Computed values

r²SCAN+U run on K9NaNi5O10 (space group I4, No. 79) finished: volume = 19.1 Å³ per atom
PET-OMAD-S (machine-learned potential) run on anti-Ruddlesden-Popper Ca4Sb2O (space group I4/mmm) finished: volume = 24.8 Å³ per atom [experiment: volume = 25.53 Å³/atom (diffraction)]